First-principles data

KTe (space group P63/mmc) was studied in optPBE-vdW, where its cell volume per atom equals 42.3 Å3/atom. In the lab, it shows a volume of 42.70 Å³/atom (diffraction).
Within r2SCAN meta-GGA, Sc5MnRh6 (space group Immm) is found to have an average volume of scandium atoms by Bader partitioning of 9.9 Å³, an average volume of manganese atoms by Bader partitioning of 12.3 Å³ and an average volume of rhodium atoms by Bader partitioning of 21.9 Å³.
RbTl2USe4 (space group P2/m) was studied in r2SCAN+rVV10, where its n-type DOS effective mass equals 11 m_e, its effective density of states for electrons at T = 300 K equals 9.2e+20 cm^-3, its splitting between the lowest CB and the next like-spin CB equals 0.00 eV, its effective mass of holes equals 1.3 m_e, its valence band DOS mass equals 1.8 m_e and its effective valence band density of states (300 K) equals 6.3e+19 cm^-3.
Ti4Ru5Zn (space group P4/mmm) was studied in r2SCAN meta-GGA, where its intraband plasma frequency Ωp equals 4.7 eV, its RMS Fermi speed equals 0.53 ×10⁶ m/s, its electronic density of states N(EF) for both spin directions equals 0.43 per eV per atom, its λe-ph equals 0.29, its transport electron-phonon coupling constant equals 0.26 and its phonon energy ħω where cumulative λtr(ω) reaches λtr/2 equals 19 meV.
Within r2SCAN meta-GGA, Li2PbTeO6 (space group R3) is found to have an E_form of -1.46 eV per atom.
The (10-14) face of AlTiV2O6 (space group R3) (terminated by O over 2 O, from the bulk band edges) was studied in r2SCAN+U, where its surface electron affinity equals 4.15 eV.
Within PET-OMat-S (machine-learned potential), YCu2Si2 (space group I4/mmm) is found to have a cell volume per atom of 15.8 Å3/atom.
Within r2SCAN with HSE06 band edges, the point defect Sr_Mg in SrMg2N2 (space group P-3m1) is found to have a (0/+) defect level above the top of the valence band of 0.43 eV and a donor ionization energy (0/+) of 2.48 eV.